Calculated properties

With PET-OMAD-S (machine-learned potential), we obtain for NaCu3Se2 (P-3m1) a wavenumber of the lowest-lying optical phonon at the Brillouin zone centre (negative if imaginary) of 42.65 1/cm.
With r2SCAN, we obtain for tetragonal HfPd<sub>9</sub>In<sub>2</sub> (P4/mmm, No. 123) an interband imaginary permittivity ε″ at 0.5 eV of 59, an interband imaginary permittivity ε″ at 0.75 eV of 47, an interband imaginary permittivity ε″ at 1 eV of 24, an interband imaginary permittivity ε″ at 1.25 eV of 23, an interband imaginary permittivity ε″ at 1.5 eV of 26 and an interband imaginary permittivity ε″ at 2 eV of 31.
Calculations on the cubic Ir<sub>3</sub>Sn<sub>7</sub> (211) surface (Im-3m, No. 229) (top layer half a plane of Sn, then 2 Sn) with r2SCAN yield a work function Φ of 4.29 eV.
Calculations on ZrFeCo4Al2 (P4/mmm) with r2SCAN yield a density ρ of 7.21 g/cc, a ΔE vs. competing phases of 59 meV per atom, an atomization energy per atom of 4.94 eV per atom and a total DOS at the Fermi energy of 0.23 per eV per atom.
Calculations on zinc-blende MnSe (F-43m) with r2SCAN yield a first-order pressure coefficient of the electronic gap of -58.9 meV/GPa, a computed V(dE_g/dV) of 3.06 eV, a computed volume deformation potential of the minimum direct band gap of 2.61 eV, a volume scaling exponent of the magnetic moment of 0.22 and a bulk modulus (K) of 52.0 GPa.
Calculations on BaCa2MgCu (P4/mmm) with r2SCAN yield a magnetization M of 0.11 μB per atom.
With r2SCAN with HSE06 band edges, we obtain for Al substituting for Ti in monoclinic Sr<sub>5</sub>Ti<sub>2</sub>N<sub>6</sub> (C2/c, No. 15) a (-/0) charge transition level above the VBM of 0.65 eV and a (-/0) charge transition level below the CBM of 1.94 eV.
With MACE-MPA-0 (machine-learned potential), we obtain for tetragonal Pt<sub>2</sub>CoAl<sub>4</sub> (P4/mmm, No. 123) a single-crystal elastic constant C44 of 69.86 GPa, a ν<sub>H</sub> of 0.348, an isotropic aggregate V<sub>P</sub> of 5.071 km s⁻¹, a speed of sound (shear waves, polycrystal) of 2.446 km s⁻¹ and a θ<sub>D</sub> from the mean sound velocity of 332.2 K.
With r2SCAN with HSE06 band edges, we obtain for a Se antisite on the Si site in tetragonal La<sub>4</sub>Si<sub>2</sub>O<sub>7</sub>Se<sub>3</sub> (I4<sub>1</sub>/amd, No. 141) a (2-/0) charge transition level above the VBM of 1.16 eV, a (2-/0) charge transition level below the CBM of 2.17 eV, a (4-/2-) charge transition level above the VBM of 1.94 eV and a (4-/2-) charge transition level below the CBM of 1.40 eV.
With r2SCAN with HSE06 band edges, we obtain for a Tm antisite on the Ac site in trigonal TmAcWO<sub>6</sub> (P312, No. 149) a zero-phonon line energy E<sub>ZPL</sub> for capture of an electron by the defect with charge +1 of 3.58 eV, a lattice relaxation energy for electron capture by the +1 charge state of 1.51 eV, a ⟨ħω⟩ (e⁻ capture, initial q = +1) of 40 meV, a lower bound to the Huang-Rhys S factor for electron capture at a centre in charge state +1 of 37.8, a classical electron capture barrier ΔE<sub>b</sub> (initial charge +1) of 0.71 eV and a luminescence band maximum for radiative capture of an electron by the defect with charge +1 of 2.07 eV.
With DD-RSH-CAM, we obtain for interstitial Hf in tetragonal Hf<sub>3</sub>SiO<sub>8</sub> (I-42m, No. 121) (remark: further charges may be stable) a (2+/4+) charge transition level above the VBM of 4.81 eV, a (2+/4+) charge transition level below the CBM of 2.71 eV, a (+/2+) charge transition level above the VBM of 5.97 eV, a (+/2+) charge transition level below the CBM of 1.55 eV, a (0/+) charge transition level above the VBM of 6.04 eV and a (0/+) charge transition level below the CBM of 1.48 eV.
Calculations on tetragonal LaCmO<sub>2</sub>Br<sub>2</sub> (P4mm, No. 99) with r2SCAN+rVV10 yield a 5d orbital population per La atom (occupied states) of 1.2, a La 5d-band center vs. VBM (occupied states) of -2.42 eV, a 4f orbital population per La atom (occupied states) of 0.2, a La 4f-band center vs. VBM (occupied states) of -1.43 eV, a Cm 6d orbital occupancy per atom of 1.2 and an occupied Cm 6d band center relative to the VBM of -2.35 eV.
With r2SCAN, we obtain for tetragonal BaYAu<sub>2</sub> (P4/mmm, No. 123) an interband imaginary permittivity ε″ at 3 eV of 9.1 and an interband imaginary permittivity ε″ at 5 eV of 5.3.
Calculations on tetragonal CsRb<sub>2</sub>Ca<sub>2</sub>Br<sub>7</sub> (I4/mmm, No. 139) with r2SCAN+rVV10 yield an n-type DOS effective mass of 0.39 m0, an effective density of states for electrons at T = 300 K of 6.1e+18 per cm³, an energy offset of the second conduction band from the first of 0.18 eV, an effective mass of a hole (m*<sub>h</sub>) of 3.4 m0, a hole DOS effective mass of 4.3 m0 and a valence band effective density of states N<sub>v</sub> at 300 K of 2.2e+20 per cm³.
With r2SCAN with spin–orbit coupling, we obtain for free holes in monoclinic Cs<sub>3</sub>VO(CO<sub>3</sub>)(O<sub>2</sub>)<sub>2</sub> (Cm, No. 8) (remark: The holes are so heavy that they may hop rather than move in bands, which the calculation assumes) a (S²σ/τ)_max at T = 300 K of 3.0 ×10¹⁰ W/(m K² s), a (S²σ/τ)_max at T = 600 K of 1.8 ×10¹⁰ W/(m K² s) and a (S²σ/τ)_max at T = 900 K of 1.4 ×10¹⁰ W/(m K² s).
With r2SCAN+rVV10, we obtain for monoclinic C<sub>10</sub>H<sub>10</sub>Ag<sub>3</sub>N<sub>3</sub>O<sub>12</sub>S<sub>2</sub> (Pc, No. 7) a Pugh's ratio B/G of 2.99, a P-wave velocity V<sub>P</sub> of 3.73 km s⁻¹, a transverse sound velocity of 1.79 km s⁻¹, a v<sub>m</sub> of 2.02 km s⁻¹, a Debye temperature T<sub>D</sub> of 274 K and a minimal lattice thermal conductivity (k<sub>min</sub>) of 0.85 W/m-K.
In the lab, OsSb2 (Pnnm) shows a volume of 21.24 Å³/atom (298 K, diffraction). Calculations on OsSb2 (Pnnm) with r2SCAN-L yield a V/N of 22.0 Å³ per atom.
With r2SCAN+U, we obtain for Li2Cr2SnO6 (Cmce) a 3d orbital population per Cr atom (occupied states) of 4.1, a Cr 3d-band center vs. VBM (occupied states) of -2.02 eV, a 5s orbital population per Sn atom (occupied states) of 0.7, a Sn 5s-band center vs. VBM (occupied states) of -6.68 eV, a 5p orbital population per Sn atom (occupied states) of 0.9 and a Sn 5p-band center vs. VBM (occupied states) of -4.68 eV.
Calculations on monoclinic ordered Mg<sub>0.75</sub>Zn<sub>0.25</sub>S<sub>0.75</sub>Te<sub>0.25</sub> (Pm, No. 6) with SevenNet-0 (machine-learned potential) yield a bulk elastic modulus of 47 GPa.
Calculations on the H interstitial in tungstenite (tungsten disulphide) (P6<sub>3</sub>/mmc, No. 194) (Δμ at the growth limit of lowest defect ΔH<sub>f</sub>) with r2SCAN+rVV10 with HSE06 band edges yield a defect formation energy with E<sub>F</sub> halfway between the VBM and CBM of 2.38 eV.
Calculations on an YPt<sub>3</sub>(110) [Pm-3m]/ZrO<sub>2</sub>(110) [Pca2<sub>1</sub>] stack with r2SCAN+rVV10 yield a closest atomic contact across the interface of 2.03 Å and an interface dipole of 0.89 eV.
Calculations on CaHI2 (C2/m) with r2SCAN+rVV10 yield an average Bader volume of Ca of 14.6 Å³, an average Bader volume of H of 8.2 Å³ and an average Bader volume of I of 54.0 Å³.
Calculations on tetragonal Ba<sub>2</sub>Rh<sub>3</sub>PdSb<sub>4</sub> (P-4m2, No. 115) with r2SCAN yield a density ρ of 8.32 g/cc.
Calculations on NZP-type rubidium zirconium phosphate (temp. 300 K) with r2SCAN yield an ω at 50% κ<sub>ph</sub> accumulation of 105 1/cm.